Computed values

1. AmS$_{3}$U in Pnma, #62: r²SCAN magnetic moment 1.8 μ_B/atom
2. garnet-type Ca$_{3}$Ge$_{3}$O$_{12}$Rh$_{2}$: r²SCAN single-crystal elastic constant C11 253 GPa, single-crystal elastic constant C12 92.5 GPa, single-crystal elastic constant C44 59.5 GPa
3. CaH2P2O7 in C2/c: r²SCAN average electron effective mass 0.54 mₑ
4. As$_{4}$BeMgSn$_{2}$ in I$\bar{4}$, #82: r2SCAN+rVV10 and r2SCAN piezoelectric stress coefficient e$_{33}$ maximized over crystal orientation 0.03 C/m2, max. longitudinal piezo coefficient d 0.6 pC/N, maximum piezoelectric strain constant in shear 2.0 pC/N, magnitude of the hydrostatic piezoelectric coefficient d$_{h}$ 0.0 pC/N, maximum longitudinal piezoelectric voltage coefficient 5.0 mV m/N, maximum k_t² 0.0 %
5. Y2CuAl in P4/mmm: r²SCAN real part of the relative permittivity at 633 nm 0.32, imaginary part of the dielectric constant at a wavelength of 633 nm 21
6. Br$_{6}$CuMnRb in C2, #5: r2SCAN+U+rVV10 energy above the convex hull 85 meV atom⁻¹, mass per unit volume 3.90 g/cm³
7. BaPbSi2O6 in Cmcm: r²SCAN G-modulus 37.3 GPa, E 94.6 GPa, Poisson coefficient 0.27, mass per unit volume 5.26 g/cm³, inverse volume compressibility 66.7 GPa, universal elastic anisotropy index 1.4
8. wolframite-type ScNbO4 in P2/c, Cr on Sc's site: r2SCAN with HSE06 band edges ε(+3/+2) − E$_{v}$ 1.29 eV, E$_{c}$ − ε(+3/+2) 3.84 eV, ε(+2/+1) − E$_{v}$ 1.59 eV, E$_{c}$ − ε(+2/+1) 3.54 eV, ε(+1/0) − E$_{v}$ 1.92 eV, E$_{c}$ − ε(+1/0) 3.21 eV
9. cubic DyH$_{2}$: r²SCAN plasma frequency 4.84 eV, Fermi-surface rms average of v$_{F}$ 7.06 ×10⁵ m/s, product of resistivity and mean free path 14.9 ×10⁻¹⁶ Ω m²
10. zinc-blende AsGa, lithium interstitial: DD-RSH-CAM E$_{c}$ − ε(+1/0) 0.00 eV
11. CuC$_{2}$NH$_{2}$Br in P$\bar{1}$, #2: HSE06+D3(BJ) (remark: without LO-TO splitting) ω$_{max}$(Γ) 3225 cm-1
12. B$_{2}$BaRh$_{2}$ in Fddd, #70: r²SCAN volume per atom 16 A^3/atom [observed: B2BaRh2 (I4/mmm): volume 17.24 Å³/atom (diffraction)]
13. Cs2Rb2OAt2 in I4/mmm, (100) surface, 8.5 Å film: LDA surface ionization potential (IP) 2.9 eV
14. Ir$_{2}$La$_{3}$Si$_{2}$ in Cmcm, #63: r²SCAN single-crystal elastic constant C44 39.5 GPa, single-crystal elastic constant C55 48.1 GPa, single-crystal elastic constant C66 31.7 GPa
15. Pt$_{4}$Sb$_{4}$Zr$_{3}$ in I$\bar{4}$2m, #121, electron carriers: HSE06+SOC maximum PF/τ at 300 K with a Seebeck coefficient of at least 100 μV/K in magnitude 7.1 ×10¹⁰ W/(m K² s)
16. HoIn$_{3}$ in Pm$\bar{3}$m, #221: r²SCAN wavenumber shift per unit pressure of the highest-lying mode 4.4 cm-1/GPa, γ$_{i}$ of the highest-frequency mode 1.90, lowest mode gamma of vibrations at 50 cm-1 or higher 1.9, bulk modulus B 62 GPa
17. Cl$_{4}$InRb$_{2}$Tl in P2/m, #10: r2SCAN+rVV10 In–Cl nearest-neighbor distance 3.20 Å, Tl–Cl nearest-neighbor distance 3.21 Å, Rb–Cl nearest-neighbor distance 3.24 Å
18. C$_{2}$H$_{9}$N$_{4}$O$_{4}$As in Cc, #9, pressurized to 1.5 GPa: HSE06+D3(BJ) calculated energy band gap 6.4 eV
19. Al$_{3}$TiZr$_{2}$ in P6$_{3}$/mmc, #194: r²SCAN Zr 4d partial density of states at the Fermi level per eV per Zr atom 1.02, Ti 3d partial density of states at the Fermi level per eV per Ti atom 1.75, Al 3p partial density of states at the Fermi level per eV per Al atom 0.21
20. I$_{3}$KO$_{13}$V$_{2}$ in Ima2, #46: B3LYP lattice parameter a 13.809 Å, cell parameter along the b axis 10.846 Å, lattice constant c 8.412 Å [observed: a = 14.136, b = 10.201, c = 8.064 Å (293 K, diffraction, on the paper's own axes)]
21. NbSe$_{2}$Te$_{2}$W in P3m1, #156: rev-vdW-DF2 average DOS within approximately ±0.4 eV of the Fermi level 0.497 states/eV per atom
22. INiTh in C2/m, #12: r2SCAN+rVV10 imaginary dielectric function ε$_{2}$ (interband only) at 3 eV 9.3, imaginary dielectric function ε$_{2}$ (interband only) at 5 eV 7.1
23. CuIn$_{4}$ in Im$\bar{3}$m, #229: PET-OMat-S (machine-learned potential) (remark: without LO-TO splitting) ω$_{max}$(Γ) 176 cm-1
24. AlAm$_{2}$O$_{6}$Ta in I4/m, #87: r²SCAN energy above the convex hull 0.0 meV atom⁻¹, energy of cohesion 6.50 eV per atom, mass per unit volume 11.09 g/cm³, heat of formation with spin-orbit effects included -3.147 eV per atom